{"compound": "NbC", "space_group": "P-6m2", "system": "on the lattice of NbN", "method": "DFT (PBEsol)", "N(E) within ~0.2 eV of EF [states/eV per atom]": 0.718, "mean carrier speed at the Fermi energy [10⁵ m/s]": 4.123, "Hill shear modulus [GPa]": 131.5, "E_VRH [GPa]": 352.1, "C11 [GPa]": 592.6, "C12 [GPa]": 260.1, "experimental value": "unstrained NbC (Fm-3m): shear modulus = 182 GPa, Young's modulus = 488 GPa (room-temperature experiment of Brown et al. 1966)"}
{"compound": "Zr13Co8Au6Sn13", "space_group": "R3", "method": "r2SCAN meta-GGA", "average volume per atom [Å^3/atom]": 20.2}
{"compound": "Ba2FeTaO6", "space_group": "R-3m", "method": "r2SCAN meta-GGA", "D_calc [g/cc]": 7.50, "decomposition energy (negative if stable) [meV atom⁻¹]": -37, "E_coh per atom [eV/atom]": 6.30}
{"compound": "InAlO3", "space_group": "C2/m", "system": "(100) surface plane, 6.4 Å slab", "method": "DFT-LDA", "valence band maximum below the vacuum level [eV]": 7.07}